* Ca2CuSi2 in C2/m: r2SCAN energy above the convex hull 10 meV/atom, E_coh 3.98 eV per atom, DOS at EF 0.31 per eV per atom, bare linear specific-heat coefficient γb 3.60 mJ/(mol K²), density ρ 3.25 g/cm^3
* AuFe4Zr in F-43m: PBEsol+DMFT Sommerfeld coefficient γ 191.16 mJ/(mol K²)
* Ag2Se in Cmcm: r2SCAN energy above the convex hull 51 meV/atom, E_coh 2.84 eV per atom, DOS at EF 0.10 per eV per atom, bare linear specific-heat coefficient γb 0.69 mJ/(mol K²), density ρ 8.48 g/cm^3 [observed: Ag2Se (P212121): cohesive energy 2.91 eV per atom (heats of formation), density 8 g/cm³]
* A15 Ti3Ir in Pm-3n: r2SCAN energy above the convex hull 0.0 meV/atom, E_coh 5.91 eV per atom, DOS at EF 0.94 per eV per atom, bare linear specific-heat coefficient γb 8.88 mJ/(mol K²), density ρ 8.90 g/cm^3, energy of formation including the spin-orbit interaction -0.622 eV per atom [observed: Sommerfeld coefficient 22.48 mJ/(mol K²) (from the heat capacity, on a polycrystal)]
* BaMg2P2 in I4/mmm: PBEsol entropy at 298.15 K 152.90 J/(mol K)
* CuPt2Rh in Pmmm, in the unit cell of CoPt2Cu: PBEsol+DMFT Sommerfeld coefficient γ 13.380 mJ/(mol K²)
* hexagonal TaSi2: r2SCAN, harmonic, at constant volume harmonic phonon specific heat Cph at 298 K using the r2SCAN functional 64.8 J/(mol K) [observed: heat capacity 65.34 J/(mol K) (298.15 K)]
* Al2CrTi3 in Cmmm: r2SCAN, harmonic harmonic vibrational entropy at 298 K from r2SCAN 145.2 J/(mol K), highest optical phonon frequency at the Gamma point calculated with r2SCAN without LO/TO splitting 403 cm-1, largest-magnitude imaginary frequency in the r2SCAN phonon spectrum (shown as negative, 0 if none) 0 cm-1, minimum optical phonon frequency at q = 0 (r2SCAN, imaginary given as negative) 94 cm-1, r2SCAN phonon frequency averaged over all modes 245 cm-1, r2SCAN zero-point vibrational energy 45.5 meV/atom
* ZrPbCa2O6 in P-1: r2SCAN, quasi-harmonic to first order, at constant pressure, with the electrons' part, if any CP (r²SCAN, T = 300 K) 204 J/(mol K)
* ordered Mg0.5Zn0.5Se in Pmn2_1: r2SCAN+rVV10 lattice vibrational entropy at 50 K 9.2 J/(mol K), lattice vibrational entropy at 100 K 24.8 J/(mol K), lattice vibrational entropy at 200 K 50.8 J/(mol K), lattice vibrational entropy at 298 K 68.6 J/(mol K), lattice vibrational entropy at 600 K 102.2 J/(mol K), lattice vibrational entropy at 1000 K 127.4 J/(mol K)
* NiCu2 in P-3m1, (10-11) surface, 10.2 Å film: PBEsol+DMFT Sommerfeld coefficient γ 9.534 mJ/(mol K²)
* Ta2LaLi2O7 in I4/mmm: r2SCAN energy above the convex hull 53 meV/atom, E_coh 6.62 eV per atom, DOS at EF 0.11 per eV per atom, bare linear specific-heat coefficient γb 3.0 mJ/(mol K²), density ρ 7.24 g/cm^3, energy of formation including the spin-orbit interaction -3.041 eV per atom
* Zn6Rh in Fm-3m: r2SCAN energy above the convex hull 45 meV/atom, E_coh 2.25 eV per atom, DOS at EF 0.30 per eV per atom, bare linear specific-heat coefficient γb 4.90 mJ/(mol K²), density ρ 7.90 g/cm^3
* TaNbPt2S6Se2 in Cm, -4.5% biaxial strain in the (001) plane: PBEsol+DMFT Sommerfeld coefficient γ 13.56 mJ/(mol K²)
* Sr3Ge4 in Immm: r2SCAN energy above the convex hull 43 meV/atom, E_coh 3.60 eV per atom, DOS at EF 0.40 per eV per atom, bare linear specific-heat coefficient γb 6.65 mJ/(mol K²), density ρ 4.80 g/cm^3
* ZnNi12V3 in P4/mmm: r2SCAN energy above the convex hull 24 meV/atom, E_coh 4.65 eV per atom, DOS at EF 0.62 per eV per atom, bare linear specific-heat coefficient γb 23.4 mJ/(mol K²), density ρ 8.78 g/cm^3